Simulation summary

formula & symmetry & case & method & remark & result & expt. \\
\hline
SrIrGe$_3$ & #107 & wavelength: 532, thickness: 10 & PBEsol & - & yellowness b* 2; chroma C* 5; share of sunlight that a flat surface absorbs 41 %; transmittance of daylight through a film 10 nm thick 31 %; width of the hyperbolic range of photon energy 0.00 eV; contrast of the reflectance between polarisations at 532 nm 3 points & - \\
AlOCl & #59 & orbitals: Al Cl O & r²SCAN+D4 & - & share of O p at the bottom of a free layer's empty states 0.0 % & - \\
Pu$_2$MgB$_2$ & #164 & - & PBE & - & energy of formation -0.2 eV/atom & - \\
Na2FeO3 & C2 & - & r2SCAN & - & calculated least direct gap 0.61 eV & - \\
CrAlSi & #129 & - & r2SCAN & - & shear modulus 137 GPa; Young's modulus 322 GPa & - \\
La$_5$Mg & #65 & - & PBEsol & - & volume 32 Å³/atom & - \\
rutile SnO$_2$ & #136 & - & PBEsol+SOC & - & calculated smallest direct gap 0.905 eV & band gap 3.8 eV (rutile, powder, UV-vis-NIR diffuse reflectance) \\
anti-K2NiF4-type Ca$_4$Sb$_2$O & - & - & r²SCAN with spin-orbit coupling & - & valley splitting of the valence edge in r2SCAN 0.000 meV & - \\
NiCu2Al & F-43m & - & PBEsol & - & density of states within about 0.2 eV of the Fermi level 0.398 states/eV per atom; mean Fermi velocity 8.105 10⁵ m/s; shear modulus (Hill average) 40.95 GPa; Young's modulus (Hill average) 113.7 GPa; elastic constant C11 172.3 GPa; elastic constant C12 167.5 GPa & - \\
Al2AsSb & P-4m2 & -0.75% biaxial strain in the (001) plane & r2SCAN & - & volume 26 Å³/atom & - \\
BaBr$_2$F & #12 & - & HSE06 & - & calculated least direct gap 3.30 eV & - \\
BiSnO$_2$Br & #123 & - & r²SCAN+rVV10 & - & net moment 0.0 μB/atom & - \\
Na$_2$Te & #225 & 3 GPa & PW91 & - & volume 29 Å³/atom & Na2Te (Fm-3m) at ambient pressure: volume 32.42 Å³/atom (diffraction) \\
YAlO$_3$ & #62 & - & r2SCAN & - & electronic permittivity by r2SCAN 3.85 & electronic permittivity 3.625 (orthorhombic distorted perovskite (Pbnm), single crystal, along b, 300 K, spectroscopic ellipsometry) \\
BP & #187 & - & HSE06 & - & calculated band gap 1.1 eV & BP (F-43m): band gap 2.0 eV (300 K) \\
RuIrNiCu & Pmm2 & -1.5% uniaxial strain along [100] & LDA (VWN) & - & calculated band gap 0.0 eV & - \\
KPbF$_3$ & #161 & - & r²SCAN, of the electrons alone, at long wavelengths & - & refractive index 1.612; birefringence 0.001 & - \\
ZnCo2O4 & Fd-3m & - & r²SCAN+U & - & net moment 0.0 μB/atom & - \\
CaMgPd$_2$ & #225 & - & r2SCAN & - & width of the hyperbolic range of photon energy 0.00 eV; chroma C* 9; lightness L* 82; redness a* 1; yellowness b* 9; least plasma energy over polarisations 6.53 eV & - \\
HfTaN$_2$ & #164 & - & PBEsol & - & resistivity times mean free path, ρλ (in the basal plane) 7.943 10⁻¹⁶ Ω m²; resistivity times mean free path, ρλ (along c) 18.91 10⁻¹⁶ Ω m² & - \\
Hf$_2$TiCN$_2$ & #164 & - & PBEsol & - & lowest optical phonon at the zone centre (negative if imaginary) 119.3 cm⁻¹; resistivity from phonons at 300 K (in the basal plane) 23.32 μΩ cm; resistivity from phonons at 300 K (along c) 21.15 μΩ cm; electron-phonon coupling constant λ 0.674; electrons' mean free path at 300 K 5.031 nm & - \\
(0 1 0)-oriented C54 TiGe$_2$ surface & #70 & 10.8 Å thick layer & PBE+rVV10L & - & density of states within about 0.2 eV of the Fermi level 0.530 states/eV per atom & - \\
Cs$_2$GeP$_2$ & #72 & - & r²SCAN+rVV10 & - & energy of formation -0.5 eV/atom & - \\
CuMnO$_3$ & #8 & - & r2SCAN & - & largest atomic moment 2.41 μB; magnetisation 0.51 T; lead of parallel spins over the best other order -7 meV per magnetic atom & - \\
Ag$_3$NiCl$_8$ & #148 & - & r²SCAN+U & - & energy of formation -0.6 eV/atom & - \\
KSb & #14 & - & PBE & - & density 3.36 g/cm³; energy above competing phases -34 meV/atom; cohesive energy 2.23 eV/atom & density 3.52 g/cm³ (X-ray) \\
ordered In$_{0.5}$Ga$_{0.5}$N & #122 & - & vdW-DF-C09 & - & calculated smallest direct gap 0.514 eV & In0.5Ga0.5N (alloy, wurtzite, P63mc): band gap 1.75 eV (film, 295 K, optical absorption) \\
In$_2$GaAs$_3$ & #119 & - & HSE06 & - & calculated smallest direct gap 0.626 eV & - \\
PbF$_2$ & #189 & - & r²SCAN, of the electrons alone, at long wavelengths & - & refractive index 1.900; birefringence 0.011 & PbF2 (phase not stated): refractive index 1.7 (infrared) \\
NbSnPtSe$_6$ & - & 2D slab & optB88-vdW & - & energy of formation -0.3 eV/atom & - \\
Mg$_3$NiS$_4$ & #166 & - & r2SCAN & - & volume 17 Å³/atom & - \\
KPb$_2$Br$_5$ & #140 & - & r²SCAN+rVV10 & without LO-TO splitting & top optical phonon 148 cm-1 & - \\